Computed values

ZrWIr<sub>6</sub> in P-6m2, #187 by r2SCAN -> average volume per atom 14.9 Å³/atom
BiCr<sub>4</sub>Se<sub>8</sub> in R-3m, #166 by r2SCAN -> average volume per atom 24.0 Å³/atom
YCo5P2 in Immm by r2SCAN -> average volume per atom 12.5 Å³/atom
Ti<sub>3</sub>WCoAl<sub>5</sub> in P4mm, #99 by EAM (force field) (remark: doubtful: it relaxed to a cell whose proportions differ from the given one's by over 8%) -> average volume per atom 16.7 Å³/atom
Ag8ZnAl4 in C2/m by r2SCAN -> average volume per atom 16.3 Å³/atom
Ti5Al2 in C2/m, at 12 GPa by r2SCAN -> average volume per atom 15.2 Å³/atom
ZnGa<sub>3</sub>Sn in P2<sub>1</sub>/m, #11 by r2SCAN -> average volume per atom 19.9 Å³/atom
BaCuBSe<sub>3</sub> in C2/m, #12, at 6 GPa by SG4 -> average volume per atom 20.3 Å³/atom
Sc3NTe3 in P21/c by r2SCAN -> average volume per atom 24.3 Å³/atom
BaPtBiSb in Cmcm, #63 by r2SCAN+rVV10 -> average volume per atom 29.1 Å³/atom
shandite-type Co<sub>3</sub>Sn<sub>2</sub>S<sub>2</sub> by PBEsol -> average volume per atom 15.0 Å³/atom; vs expt.: volume = 15.54 Å³/atom (diffraction)
YMgSiO<sub>4</sub>F in C2/c, #15 by r2SCAN+rVV10 -> average volume per atom 11.1 Å³/atom
Si<sub>7</sub>C in Pm, #6 by MACE-MPA-0 (machine-learned potential) -> average volume per atom 17.7 Å³/atom
1T-TiSe2 in P-3m1 by r2SCAN+D3(BJ) -> average volume per atom 21.8 Å³/atom; vs expt.: volume = 21.80 Å³/atom (diffraction)
Li<sub>2</sub>TiO<sub>3</sub> in C2/m, #12 by r2SCAN -> average volume per atom 8.8 Å³/atom; vs expt.: Li2TiO3 (C2/c): volume = 8.86 Å³/atom (diffraction)
CoCrO<sub>4</sub> in P622, #177 by r2SCAN+U+rVV10 -> average volume per atom 22.4 Å³/atom; vs expt.: CoCrO4 (Cmcm): volume = 11.92 Å³/atom (diffraction)
Ba<sub>3</sub>CS in C2/m, #12 by r2SCAN -> average volume per atom 37.6 Å³/atom
gersdorffite-Pca21 (NiAsS) by r2SCAN -> average volume per atom 15.4 Å³/atom; vs expt.: NiAsS (P213): volume = 15.28 Å³/atom (diffraction)
YInSn<sub>2</sub> in P4/mmm, #123 by r2SCAN -> average volume per atom 25.5 Å³/atom
V<sub>3</sub>GeN<sub>2</sub> in P6<sub>3</sub>/mmc, #194 by MACE-MPA-0 (machine-learned potential) -> average volume per atom 10.3 Å³/atom
MgMn<sub>2</sub>Cl<sub>6</sub> in C2/m, #12 by vdW-DF2 (remark: not the ground state) -> average volume per atom 23.9 Å³/atom
MgHg<sub>7</sub>S<sub>4</sub>Se<sub>4</sub> in P3m1, #156 by PBEsol -> average volume per atom 26.8 Å³/atom
Sc<sub>2</sub>SbTe in P6<sub>3</sub>/mmc, #194 by r2SCAN -> average volume per atom 25.6 Å³/atom
Pd<sub>3</sub>Sn in Pmmn, #59 by r2SCAN -> average volume per atom 16.0 Å³/atom; vs expt.: Pd3Sn (Pm-3m): volume = 15.61 Å³/atom (diffraction)
Sr2MnWO6 in I4/m by r2SCAN (remark: not the ground state) -> average volume per atom 12.8 Å³/atom; vs expt.: Sr2MnWO6 (P21/c): volume = 12.92 Å³/atom (diffraction)
GaAl2As2Sb in I-4m2, at 6 GPa by LDA -> average volume per atom 22.4 Å³/atom
Cu<sub>3</sub>Au<sub>12</sub>In in P4/mmm, #123 by r2SCAN -> average volume per atom 16.7 Å³/atom
Pr<sub>2</sub>MoC<sub>2</sub> in P4<sub>2</sub>/mnm, #136 by r2SCAN -> average volume per atom 18.0 Å³/atom; vs expt.: volume = 17.44 Å³/atom (diffraction)
TiNb<sub>5</sub>Ni<sub>9</sub> in Cm, #8 by r2SCAN -> average volume per atom 13.3 Å³/atom
MgPb<sub>3</sub>SnSe<sub>5</sub> in R3m, #160 by LDA -> average volume per atom 25.5 Å³/atom
Sr<sub>2</sub>AlGeRu<sub>2</sub>O<sub>10</sub> in P2/c, #13 by r2SCAN -> average volume per atom 12.7 Å³/atom
LiTaN<sub>2</sub> in R-3m, #166 by r2SCAN+rVV10 -> average volume per atom 10.3 Å³/atom